Computed values

As measured, unstrained CrPt3 (Pm-3m) has an ordered moment of 2.88 μB (for Cr, polarized neutron diffraction). When Cu3Au-type CrPt3 (+3% biaxial strain in the (110) plane, other dimensions held) is calculated with DFT (PBEsol), the density of states within about 0.2 eV of the Fermi level is 1.319 states/eV per atom, the mean Fermi velocity is 3.001 10⁵ m/s, the spin polarisation near the Fermi level is 56.25 %, the largest spin moment on one atom is 2.777 μB, the magnetocrystalline anisotropy (positive for an easy axis) is 0.401 meV/atom and the magnetocrystalline anisotropy per volume (positive for an easy axis) is 4.216 MJ/m³. We ran r2SCAN+rVV10 with HSE06 band edges on the cubic Cu3VS4(110)/rhombohedral LaAlO3(10-14) heterojunction and found that its valence offset (film less substrate) is 2.08 eV and its conduction offset (film less substrate) is -1.17 eV.